Computed values

Sc4PtCu2Ga [R-3m]; HSE06 hybrid DFT; density of states within about 0.4 eV of the Fermi level: 0.493 states/eV per atom
Ti6NbAl5 [P2/m], at 8 GPa; LAK; density of states within about 0.4 eV of the Fermi level: 0.695 states/eV per atom
TiPt3Se8 [P-3m1], neutral v_Se (site 3 of 4), 36-atom cell; rVV10; density of states within about 0.4 eV of the Fermi level: 0.384 states/eV per atom
Ti8PbO9 [R3m], close pair; DFT (PBEsol); density of states within about 0.4 eV of the Fermi level: 0.300 states/eV per atom; interaction energy of the pair (negative for attraction): 0.139 eV
MgHf4InN2 [P-6m2], neutral N vacancy, 32-atom cell; DFT-LDA; density of states within about 0.4 eV of the Fermi level: 0.537 states/eV per atom
Ta3Cu2 [I4/mmm]; SG4; density of states within about 0.4 eV of the Fermi level: 0.558 states/eV per atom
IrIn3 [P42/mnm], Hg substituting for In (2-fold site), 1 in 24; r2SCAN meta-GGA; density of states within about 0.4 eV of the Fermi level: 0.307 states/eV per atom
Ba3Mg2In7 [C2/m], neutral v_In (6-fold site), 36-atom cell; vdW-DF2; density of states within about 0.4 eV of the Fermi level: 0.515 states/eV per atom
CuGaSn3O8 [Cm]; HSE06 hybrid DFT; density of states within about 0.4 eV of the Fermi level: 0.065 states/eV per atom
V5Ge3 [P63/mcm]; r2SCAN meta-GGA (remark: doubtful); density of states within about 0.4 eV of the Fermi level: 0.693 states/eV per atom; spin polarisation near the Fermi level: 13.65 %; largest spin moment on one atom: 1.116 μB
YFe2SiP [I4mm]; r2SCAN meta-GGA; density of states within about 0.4 eV of the Fermi level: 0.575 states/eV per atom
TiMnCu4Ga2 [P4/mmm], Hf_Ti, 1 in 4; r2SCAN+rVV10; density of states within about 0.4 eV of the Fermi level: 0.320 states/eV per atom; spin polarisation near the Fermi level: 10.04 %; net spin moment of the cell: 16.34 μB; largest spin moment on one atom: 3.933 μB
Sc6AlGaSi4 [C2/m], -0.8% biaxial strain in the (001) plane; DFT (PBEsol); density of states within about 0.4 eV of the Fermi level: 0.546 states/eV per atom; energy relative to the unstrained cell: 1.906 meV/atom; mean in-plane stress, positive in tension: -2.153 GPa
ordered PdSi1.5Ge0.5 [Pn-3m]; MS-PBEl; density of states within about 0.4 eV of the Fermi level: 0.305 states/eV per atom
θ-MnN [I4/mmm]; optPBE-vdW; density of states within about 0.4 eV of the Fermi level: 0.497 states/eV per atom; largest spin moment on one atom: 3.091 μB; vs expt.: MnN (theta-MnN, tetragonally distorted NaCl type, I4/mmm): ordered moment 3.3 μB (for Mn, 300 K, neutron powder diffraction)
Ti3Ta3Si4 [C2], neutral Ti_Ta (6-fold site), 30-atom cell; DFT (PBEsol) (remark: doubtful: it relaxed to a cell whose proportions differ from the given one's by over 8%); density of states within about 0.4 eV of the Fermi level: 0.407 states/eV per atom
Ni3Pt5Si4 [I-42m], I-42m order with 58% unlike pairs; r2SCAN meta-GGA; density of states within about 0.4 eV of the Fermi level: 0.410 states/eV per atom; energy relative to the I-42m order with 75% unlike pairs: 25.70 meV/atom
Sn14SiC [I-42m]; BEEF-vdW; density of states within about 0.4 eV of the Fermi level: 0.192 states/eV per atom
Y5Si2O12 [C2/m]; HSEsol; density of states within about 0.4 eV of the Fermi level: 0.362 states/eV per atom
B2 YIn [Pm-3m], neutral C interstitial, 32-atom cell; BEEF-vdW; density of states within about 0.4 eV of the Fermi level: 0.582 states/eV per atom
TaNbAu8Ag2 [P4/mmm], 1 + 1 superlattice; WC; density of states within about 0.4 eV of the Fermi level: 0.477 states/eV per atom
InSnSb [P63mc], Mg_In, 25% Mg; HSE06 hybrid DFT; density of states within about 0.4 eV of the Fermi level: 0.304 states/eV per atom
Ni4ZnAl [C2/m]; HSE06 hybrid DFT; density of states within about 0.4 eV of the Fermi level: 0.461 states/eV per atom
Mo2GaC MAX phase [P63/mmc], Si_C, 1 in 8; r2SCAN meta-GGA; density of states within about 0.4 eV of the Fermi level: 0.509 states/eV per atom
Sr2IrN2 [I4/mmm], neutral v_Sr, 25-atom cell; DFT (PBEsol); density of states within about 0.4 eV of the Fermi level: 0.514 states/eV per atom
MgCu4Bi [F-43m]; SG4 (remark: doubtful); density of states within about 0.4 eV of the Fermi level: 0.339 states/eV per atom
Ti3C2Ga [P63/mmc]; DFT (PBEsol); density of states within about 0.4 eV of the Fermi level: 0.298 states/eV per atom; shear modulus (Hill average): 135.2 GPa; Young's modulus (Hill average): 322.0 GPa; elastic constant C11: 380.2 GPa; elastic constant C12: 87.52 GPa; elastic constant C13: 79.85 GPa
TaSn3S7Se [P3m1], Nb_Ta, 1 in 4; TM; density of states within about 0.4 eV of the Fermi level: 0.191 states/eV per atom
Nb4V2CN5 [P3m1]; r2SCAN meta-GGA; density of states within about 0.4 eV of the Fermi level: 0.328 states/eV per atom
Sn7Ge4Si [P3m1], neutral Si-on-Ge antisite (site 1 of 4), 36-atom cell; DFT (PBEsol); density of states within about 0.4 eV of the Fermi level: 0.140 states/eV per atom
Ir6Al5Si [Cmmm], on the lattice of Co6Al5Si; BLYP; density of states within about 0.4 eV of the Fermi level: 0.491 states/eV per atom
Sr3Ag2Fe2O5S2 [I4/mmm]; r2SCAN meta-GGA (remark: not the ground state); density of states within about 0.4 eV of the Fermi level: 0.164 states/eV per atom; spin polarisation near the Fermi level: -62.14 %; largest spin moment on one atom: 3.814 μB